Calculated properties

Ca2Al3Ge (R-3m) by DFT (r2SCAN) -> real part of the dielectric function at 633 nm -9.1, optical dielectric constant (imaginary part, 633 nm) 20
NaBa3US6 (R-3c) by r2SCAN+rVV10 -> barium 5p occupation number per atom 6.0, centre of gravity of the occupied Ba 5p states with respect to the top of the valence band -12.31 eV, uranium 6d occupation number per atom 2.8, uranium 5f occupation number per atom 2.9, centre of gravity of the occupied U 5f states with respect to the top of the valence band -0.93 eV, sulfur 3p occupation number per atom 5.0
FeSnF4 (P-1), (101) surface, ending in SnF over F, from the bulk band edges by hybrid DFT (HSE06) -> surface EA 2.01 eV
monoclinic AlNbO₄ (C2/m, no. 12) by PET-MAD-S 1.6 (machine-learned potential) -> average lattice thermal conductivity at 300 K 14.07 W/(m K), mean κ_lat of the monoisotopic crystal at T = 300 K 14.08 W/(m K) [experimental value: thermal conductivity 2 W/(m K) (polycrystal, 90.6% dense, 298 K, laser flash with DSC heat capacity)]
monoclinic ZrO₂ (P2₁/c, no. 14), pair made of a Nb substitutional on Zr and a Zr-site vacancy by hybrid DFT (HSE06) -> metastable ε(-1/-2) − E_v 1.84 eV, metastable E_c − ε(-1/-2) 3.37 eV, metastable ε(-2/-3) − E_v 1.46 eV, metastable E_c − ε(-2/-3) 3.75 eV
PdRhF₆ (R-3, no. 148) by DFT (r2SCAN) -> average phonon frequency of the Pd atoms 206 1/cm, average phonon frequency of the Rh atoms 256 1/cm, average phonon frequency of the F atoms 318 1/cm
CaLaFeTaO6 (Pc) by r2SCAN+U -> average Bader charge of Ca 1.61 e, average Bader charge of La 2.15 e, average Bader charge of Fe 1.48 e, average Bader charge of Ta 2.95 e, average Bader charge of O -1.37 e
Sr₆GaSi₂ (Immm, no. 71) by DFT (r2SCAN) -> average Bader charge of Sr 1.16 e, average Bader charge of Ga -2.28 e, average Bader charge of Si -2.02 e